| compound | space group | functional | ΔH_f [eV per atom] | measured |
|---|---|---|---|---|
| monoclinic Ag7 Al3 Y2 | P2/m | r²SCAN | -0.27 | - |
| monoclinic Cl8 Fe2 Sc1 | Cm | r2SCAN+U+rVV10 | -1.49 | - |
| Zn4Si2O7(OH)2·H2O | Imm2 | revPBE+D3 | -1.63 | formation enthalpy -3865 kJ/mol for Zn4Si2H4O10 (298.15 K, melt solution calorimetry) |
| monoclinic ScCmCl6 | C2 | r2SCAN+rVV10 | -2.51 | - |
| monoclinic Br1 F2 Ge1 Tl1 | P2_1/m | r2SCAN+rVV10 | -1.68 | - |
| orthorhombic Bi3 Ga3 In1 P1 | Pmm2 | PET-MAD-S 1.6 (machine-learned potential) | -0.07 | - |
| cubic O8 W2 Zr1 | P2_13 | HSE06 | -2.52 | - |
| orthorhombic FeTe2 | - | AM05 | -0.23 | formation enthalpy -17.3 kcal/mol (ε, 298 K) |
| tetragonal Fr1 Rb2 Te4 V1 | I-42m | r²SCAN | -0.90 | - |
| Cs4SeCl2 | I41/amd | r2SCAN+rVV10 | -1.84 | - |
| tetragonal B2 Co1 Fe1 Hf1 | I-4m2 | r²SCAN | -0.55 | - |
| SrCa2LaPd | P4/mmm | r²SCAN | -0.31 | - |